Q: What does BLYP give for half-Heusler MnNiSb [F-43m]?
A: The Mn spin moment is 3.67 μ_B and the Ni spin moment is 0.27 μ_B.
In experiments on MnNiSb (F-43m), the ordered moment is 3.79 μB (for Mn, 15 K, polarized neutron scattering) and the ordered moment is 0.19 μB (for Ni, 15 K, polarized neutron scattering).

Q: What does vdW-DF-cx give for Heusler Mn2VGa?
A: The Mn spin moment is 1.31 μ_B and the V spin moment is 0.66 μ_B.
When Mn2VGa (Fm-3m) is measured, the ordered moment is -1.28 μB (for Mn, 295 K, neutron diffraction at room temperature) and the ordered moment is 0.71 μB (for V, 295 K, neutron diffraction at room temperature).